{"formula": "Sr(GaRh)2 (Fddd, 40 atoms per cell, X-ray diffraction)", "source": "lab-measured", "unit cell volume": "809.7 Å³, or 20.24 Å³ per atom"}
{"formula": "Co9S8 (cubic, Fm-3m, 68 atoms per cell)", "source": "lab-measured", "unit cell volume": "972.4 Å³, or 14.30 Å³ per atom"}
{"formula": "VB (Cmcm, Z = 4, diffraction)", "source": "lab-measured", "unit cell volume": "75.47 Å³, or 9.43 Å³ per atom"}
{"formula": "K2TeO4 (Pnma, 28 atoms per cell, diffraction)", "source": "lab-measured", "unit cell volume": "518.4 Å³, or 18.52 Å³ per atom"}
{"formula": "C14H18Cl2N2Pd (P-1, Z = 1, 293 K, diffraction)", "source": "lab-measured", "unit cell volume": "389 Å³, or 10.51 Å³ per atom"}